{"formula": "HfSeH2", "sg": "#160", "xc": "DFT-LDA", "atomic volume [A^3/atom]": 11.3}
{"formula": "Nd2CF2", "sg": "#164", "xc": "rev-vdW-DF2", "atomic volume [A^3/atom]": 16.8}
{"formula": "Ru2Ta2Y", "sg": "#139", "xc": "DFT (r2SCAN)", "atomic volume [A^3/atom]": 20.0}
{"formula": "Cd4ZnS4Se", "sg": "#1", "xc": "DFT (PBEsol)", "atomic volume [A^3/atom]": 24.2}
{"formula": "GaFeVC", "sg": "#164", "xc": "DFT (r2SCAN)", "atomic volume [A^3/atom]": 11.2}
{"formula": "SrAs2", "sg": "#74", "xc": "r2SCAN+rVV10", "atomic volume [A^3/atom]": 26.2}
{"formula": "NpAcLiO5", "sg": "#15", "xc": "r2SCAN+U", "atomic volume [A^3/atom]": 15.2}
{"formula": "GeSi5", "sg": "#156", "case": "[11-20] axis strained uniaxially by +1.2%", "xc": "DFT (PBEsol)", "atomic volume [A^3/atom]": 20.6}
{"formula": "PbBa3Cl8", "sg": "#139", "xc": "r2SCAN+rVV10", "atomic volume [A^3/atom]": 31.2}
{"formula": "Ga2In4La3", "sg": "#12", "xc": "DFT (r2SCAN)", "atomic volume [A^3/atom]": 27.9}
{"formula": "ScAuZnAl", "sg": "F-43m", "xc": "TM", "atomic volume [A^3/atom]": 16.6}
{"formula": "LiCu3H4", "sg": "Pmn21", "xc": "hybrid DFT (HSE06)", "atomic volume [A^3/atom]": 8.3}
{"formula": "PtRhFe2", "sg": "#65", "xc": "DFT (r2SCAN)", "atomic volume [A^3/atom]": 13.5}
{"formula": "TiCs2O3", "sg": "#63", "xc": "DFT (r2SCAN)", "atomic volume [A^3/atom]": 23.4}
{"formula": "Ba12CoHf10NbO36", "sg": "R3m", "xc": "r2SCAN+rVV10", "atomic volume [A^3/atom]": 14.4}
{"formula": "SOCl2", "sg": "#14", "case": "external pressure of 1 GPa", "xc": "HSE06+D3", "atomic volume [A^3/atom]": 22.9}
{"formula": "alpha-BBO (BaB2O4)", "expt.": "volume = 14.01 Å³/atom (298 K, diffraction)", "xc": "r2SCAN+rVV10", "atomic volume [A^3/atom]": 13.8}
{"formula": "HfSc3K3Te8", "sg": "#166", "xc": "r2SCAN+rVV10", "atomic volume [A^3/atom]": 33.4}
{"formula": "MoHfS3Te", "sg": "#156", "xc": "vdW-DF2", "atomic volume [A^3/atom]": 24.8}
{"formula": "Cu2AgCl4", "sg": "#82", "xc": "DFT (PBEsol)", "atomic volume [A^3/atom]": 22.7}
{"formula": "Y2C3N6", "sg": "#167", "xc": "DFT (r2SCAN)", "atomic volume [A^3/atom]": 16.2}
{"formula": "NbCsCl3", "sg": "#194", "xc": "DFT (PBEsol)", "remark": "doubtful: the cells may be in different spin or electronic states, so their differences needn't come from the stated change", "atomic volume [A^3/atom]": 26.4}
{"formula": "BeMgS2", "sg": "#33", "xc": "r2SCANh", "atomic volume [A^3/atom]": 18.1}
{"formula": "NbRh2Cu", "sg": "Fm-3m", "xc": "DFT (r2SCAN)", "atomic volume [A^3/atom]": 14.2}
{"formula": "HgMgS2", "sg": "#156", "xc": "r2SCAN+D3(BJ)", "atomic volume [A^3/atom]": 24.0}
{"formula": "GaHf2Sb3", "sg": "#115", "case": "external pressure of 6 GPa", "xc": "DFT-LDA", "atomic volume [A^3/atom]": 20.2}
{"formula": "HgTe", "sg": "P42/mnm", "case": "+0.5% biaxial strain in the (001) plane", "expt.": "unstrained HgTe (F-43m): volume = 33.50 Å³/atom (diffraction)", "xc": "optPBE-vdW", "atomic volume [A^3/atom]": 39.8}
{"formula": "YAuTeS", "sg": "P3m1", "xc": "r2SCAN+rVV10", "atomic volume [A^3/atom]": 26.7}
{"formula": "MnCaF6", "sg": "#148", "case": "[0001] axis strained uniaxially by -4.5%", "xc": "DFT (PBEsol)", "remark": "doubtful: two programs disagree under PBEsol", "atomic volume [A^3/atom]": 14.9}
{"formula": "ZnCaSrAsP", "sg": "#36", "xc": "DFT (r2SCAN)", "atomic volume [A^3/atom]": 24.1}
{"formula": "MnCl2", "sg": "#164", "xc": "r2SCAN+rVV10", "atomic volume [A^3/atom]": 22.4}
{"formula": "TaNb2HfN4", "sg": "#156", "xc": "DFT-LDA", "atomic volume [A^3/atom]": 10.6}